* RuSi₂ [#123]: LDA lowest optical phonon at the zone centre (negative if imaginary) 215.1 cm⁻¹
* Tl₃LaO₆ [#11]: r2SCAN formation energy -1.49 eV/atom
* Ga2SnGeS6 [Fdd2]: r2SCAN+rVV10 magnetic moment 0.00 μB/atom
* MgMn₅Cl₁₂ [#12]: r2SCAN+U+rVV10 electron mass (along b) 1.2 m_e, electron mass (along a) 1.2 m_e
* LaY2Mg6 [P6/mmm]: r2SCAN reflectance (450 nm) 63 %, reflectance (550 nm) 65 %, reflectance (633 nm) 66 %, reflectance (650 nm) 66 %
* TlPF₆ [#166]: G0W0+BSE binding energy of the lowest direct exciton 1.733 eV, energy of the lowest bright exciton 8.453 eV, refractive index at 589 nm with excitons 1.467
* NiSnGe [#62]: r2SCAN permittivity at 633 nm (ε1) -0.87, permittivity at 633 nm (ε2) 39
* Y₂ScIrGa₃SnGe [#6]: PBEsol longitudinal speed of sound in a polycrystal 4.780 km/s, transverse speed of sound in a polycrystal 2.797 km/s, elastic Debye temperature 343.6 K
* MgIr₃B [#189]: r2SCAN states at the Fermi level 0.55 per eV per atom
* Pt2O3F2 [P-1]: r2SCAN plasma frequency 1.04 eV, rms Fermi velocity 1.23 ×10⁵ m/s, resistivity times mean free path 61.3 ×10⁻¹⁶ Ω m², lowest plasma frequency 0.69 eV, highest plasma frequency 1.35 eV, resistivity times mean free path along best axis 39.7 ×10⁻¹⁶ Ω m²
* LiTlScCl₅ [#15]: r2SCAN+rVV10 computed least direct gap 3.32 eV, computed band gap with spin-orbit coupling 3.31 eV
* Sr₂NiGe₃ [#25]: r2SCAN resistivity times mean free path along worst axis 34.8 ×10⁻¹⁶ Ω m²
* NaLiYCl5 [C2/c]: r2SCAN+rVV10 nearest neighbours (Li–Cl) 2.32 Å, nearest neighbours (Y–Cl) 2.62 Å, nearest neighbours (Na–Cl) 2.73 Å
* ZrAu₂ [#139], (100) face, film thickness 3.5 Å: PBEsol work function 4.69 eV
* P63/mmc Cd(0001) on Fm-3m Be2C(111): r2SCAN+rVV10 (remark: this method failed a lab check: work of separation) work of separation 0.814 J/m²
* Cd3HgTe4 [I-42m], Sb substituting for Cd (site 2 of 2), 1 in 15: r2SCAN (remark: doubtful) substitution energy 2.57 eV
* Na₂Te [#225], after r2SCAN+rVV10 structural relaxation: r2SCAN0 computed band gap 3.89 eV
* Sc2ZrZn9 [R-3m]: r2SCAN states at the Fermi level per eV per atom of its element (Sc 3d) 1.34, states at the Fermi level per eV per atom of its element (Zr 4d) 1.65, states at the Fermi level per eV per atom of its element (Zn 3d) 0.014
* Ti3Ni3N [Fd-3m]: r2SCAN (remark: metallic, and in good metals electrons carry most of the heat) bulk over shear modulus 1.95, longitudinal sound speed 7.34 km/s, transverse sound speed 4.05 km/s, mean sound speed 4.51 km/s, Debye temperature 591 K, minimum lattice thermal conductivity 1.7 W/(m K)
* Cs₂SiTe₄ [#12]: r2SCAN+rVV10 mean Bader basin volume (Cs) 41.2 Å³, mean Bader basin volume (Si) 15.6 Å³, mean Bader basin volume (Te) 49.7 Å³
* Hf₃ZrO₈ [#1]: r2SCAN rms displacement along one axis (O, 0 K) 5.2 pm, rms displacement along one axis (O, 300 K) 6.9 pm, rms displacement along one axis (Zr, 0 K) 3.1 pm, rms displacement along one axis (Zr, 300 K) 5.6 pm, rms displacement along one axis (Hf, 0 K) 2.7 pm, rms displacement along one axis (Hf, 300 K) 5.4 pm
* NaSr₂InI₂Br₄ [#1]: r2SCAN computed band gap 3.66 eV
* Nb₃Co₄Ge₄ [#71]: PBEsol volume 13.6 Å³/atom
* GdBi₂O₄I [#123], temperature: 600 K: r2SCAN frequency below which heat is carried (50%) 58 cm-1, frequency below which heat is carried (90%) 291 cm-1
* HfAl₄C₄ [#164], temperature: 600 K: r2SCAN median speed (heat carriers along the best direction) 2.7 km/s, median lifetime (heat carriers along the best direction) 3.3 ps
* GaAl₃Se₄ [#156]: HSE06 formation energy -0.81 eV/atom
* Zr₅Ir₃ [#193]: r2SCAN mean on site force constant (Zr) 135 N/m, mean on site force constant (Ir) 115 N/m
* PrCdGa [#189]: r2SCAN permittivity at 633 nm (ε1) 7.7, permittivity at 633 nm (ε2) 28
* BaSe₃ [#63]: MS2 computed band gap 0.62 eV [measured: BaSe3 (P-421m): band gap = 1.6 eV (powder, optical absorption edge)]
* C₁₀H₁₂MnN₂O₆ [#15], (110) face, H (out of NH₂) termination above H (out of CH), H (out of OH), C (out of C₂H), C, H, H, CH (out of C₂H), O (out of OH), C (out of CH), NH (out of NH₂) and CO: r2SCAN+rVV10 tensile surface stress averaged over directions 0.1 N/m
* Sc₂NiOs₃ [#166]: r2SCAN reflectance (450 nm) 62 %, reflectance (550 nm) 65 %, reflectance (633 nm) 64 %, reflectance (650 nm) 65 %
* AsTe₂ [#12], uniaxially strained by -3% along [100]: rev-vdW-DF2 volume 30.6 Å³/atom